Simulation summary

- Y₃ZrAs₄ [No. 65]: r2SCAN elastic stiffness constant C11 171 GPa, elastic stiffness constant C12 29.0 GPa, elastic stiffness constant C13 75.9 GPa, elastic stiffness constant C22 222 GPa, elastic stiffness constant C23 28.4 GPa, elastic stiffness constant C33 171 GPa
- FeS [No. 129], uniaxially strained by -2% along [100]: r²SCAN+D3(BJ) V/N 15.7 Å3/atom; vs experimental value: unstrained FeS (P4/nmm): volume 17.03 Å³/atom (298 K, diffraction)
- NiAs-type CrS [P63/mmc], on the lattice of NbS: HSE06 calculated band gap 0.00 eV
- C₁₇H₁₇BrO₃ [No. 2]: r²SCAN+rVV10 E_hull 198 meV atom⁻¹, cohesive energy of the solid 4.93 eV atom⁻¹, crystallographic density D_x 1.65 g cm⁻³
- HfNb₄Ir₅ [No. 123]: r2SCAN asymmetry parameter of the electric field gradient at Hf 0.00
- Cs₃RbBr₄ [No. 139], neutral rubidium interstitial, vs. pure elements, 32 atoms/cell: r²SCAN+rVV10 ΔE_f 1.73 eV
- TiFePt₂ [No. 69]: HISS (remark: doubtful) V/N 14.6 Å3/atom
- Cr2Au2C [P-3m1], double counting: fixed, bands: r2scan, kelvin: 600: r²SCAN+DMFT at 600 K with a fixed double counting magnetic-ion share of the DMFT DOS at the gap edge where that share is smaller (0 if gapless or if a wide band sets the gap) 0.00 %
- Ag₂HgGeTe₂S₂ [No. 5], mercury vacancy: r²SCAN+rVV10 with HSE06 band edges (0/-2) thermodynamic transition level above the valence band edge 0.57 eV, (0/-2) thermodynamic transition level below the conduction band edge 0.29 eV
- Na2FeAlO4 [P2/m]: HSE06 largest unsigned sphere-projected magnetic moment among iron sites 4.04 Bohr magnetons, largest unsigned sphere-projected magnetic moment among oxygen sites 0.21 Bohr magnetons
- lacunar spinel AlV₄S₈ [No. 216]: HSE06 m*_DOS (electrons) 0.66 m₀, effective density of states in the conduction band at 300 K 1.3e+19 per cm³, m_h* 1.5 m₀, density of states effective mass of holes 2.9 m₀, hole effective density of states (Nv) at 300 K 1.2e+20 per cm³
- α-PbO2-type GeO₂, oxygen vacancy, under the most favorable growth conditions for the defect: r²SCAN with HSE06 band edges (remark: further charges may be stable) formation energy for E_F in the middle of the band gap 0.62 eV
- Mg₄Ir₂SnGe [No. 187]: r2SCAN unscreened Drude plasma frequency ħω_p 4.92 eV, lowest unscreened intraband plasma energy over electric-field directions 1.90 eV, lowest volume plasmon energy E_p 15.21 eV, solar absorptance of an opaque sample 49 %, VLT (10 nm film) 35 %, spectral width of the hyperbolic regime 0.16 eV
- BaAc2H8 [Immm]: HSE06 calculated min. direct gap 3.57 eV, calculated E_g (with SOC) 2.52 eV, calculated SOC-corrected minimum direct gap 3.55 eV
- GeAsTe₃ [No. 11], (2 0 1̄)-oriented surface: r²SCAN+rVV10 E_surf 0.28 J/m2
- MgScInI₆ [No. 149]: r²SCAN+rVV10 shifted to the HSE06 gap calculated absorption threshold measured from the band-gap energy 0.24 eV, optical absorption edge at 10 μm⁻¹ (direct transitions only) 2.73 eV, coefficient of direct absorption for 589 nm light 0.00 per μm, photovoltaic efficiency limit of a 0.5 μm film from direct optical transitions 10.4 %